Crystal; Symmetry; experimental value; Functional; Result
low-cristobalite GaPO4; -; GaPO4 (trigonal, P3121): standard entropy 104 J/(mol K); r2SCAN; "vibrational entropy at 50 K 10.8 J/(mol K); vibrational entropy at 100 K 31.2 J/(mol K); vibrational entropy at 200 K 70.2 J/(mol K); vibrational entropy at 298 K 104.4 J/(mol K); vibrational entropy at 600 K 183.0 J/(mol K); vibrational entropy at 1000 K 252.0 J/(mol K)"
monoclinic Zr3BS2; C2/m, No. 12; -; r2SCAN; "distance to the convex hull 32 meV/atom; E_coh 6.37 eV/atom; density of states at the Fermi energy 0.25 per eV per atom; bare Sommerfeld coefficient 3.48 mJ/(mol K²); D_calc 5.62 g/cm³"
La4ZrN5; I4; -; r2SCAN; "distance to the convex hull 19 meV/atom; E_coh 6.14 eV/atom; density of states at the Fermi energy 0.21 per eV per atom; bare Sommerfeld coefficient 4.9 mJ/(mol K²); D_calc 6.91 g/cm³"
orthorhombic FeNiCu2; Pmm2, No. 25; -; r2SCAN; "distance to the convex hull 93 meV/atom; E_coh 4.24 eV/atom; density of states at the Fermi energy 0.54 per eV per atom; bare Sommerfeld coefficient 5.12 mJ/(mol K²); D_calc 8.83 g/cm³"
rhombohedral Ni2FeTaO6; R3, No. 146; -; r2SCAN+U; "constant-volume heat capacity at 50 K 21 J/(mol K); constant-volume heat capacity at 100 K 72 J/(mol K); constant-volume heat capacity at 200 K 151 J/(mol K); constant-volume heat capacity at 298 K 192 J/(mol K); constant-volume heat capacity at 600 K 232 J/(mol K); constant-volume heat capacity at 1000 K 243 J/(mol K)"
orthorhombic Hf2NbAlC4; Pmmm, No. 47; -; PBEsol+DMFT; Sommerfeld coefficient 2.568 mJ/(mol K²)
monoclinic Co4CuAl12; C2/m, No. 12; -; r2SCAN; "distance to the convex hull 2 meV/atom; E_coh 4.25 eV/atom; density of states at the Fermi energy 0.24 per eV per atom; bare Sommerfeld coefficient 9.5 mJ/(mol K²); D_calc 4.43 g/cm³"
rhombohedral RbCl; R3m, No. 160; RbCl (Fm-3m): standard entropy 95.9 J/(mol K) (298.15 K, evaluated compilation); PET-OMAD-S (machine-learned potential); S(298.15 K) 96.22 J/(mol K)
orthorhombic Nb2Pd; Fmmm, No. 69; -; PBEsol+DMFT; Sommerfeld coefficient 5.313 mJ/(mol K²)
LuCo6Ge6; P6/mmm; -; r2SCAN; "distance to the convex hull 54 meV/atom; E_coh 4.51 eV/atom; density of states at the Fermi energy 0.24 per eV per atom; bare Sommerfeld coefficient 7.4 mJ/(mol K²); D_calc 9.39 g/cm³"
triclinic Cu2CrTi3(PO4)6; P1, No. 1; -; r2SCAN+U; "distance to the convex hull 14 meV/atom; density of states at the Fermi energy 0.30 per eV per atom; bare Sommerfeld coefficient 25.2 mJ/(mol K²); D_calc 3.39 g/cm³"
monoclinic NaSr2TeO6; P2_1/c, No. 14; -; r2SCAN; "distance to the convex hull 55 meV/atom; E_coh 4.52 eV/atom; density of states at the Fermi energy 0.36 per eV per atom; bare Sommerfeld coefficient 8.4 mJ/(mol K²); D_calc 5.01 g/cm³; heat of formation with spin-orbit effects included -2.110 eV/atom"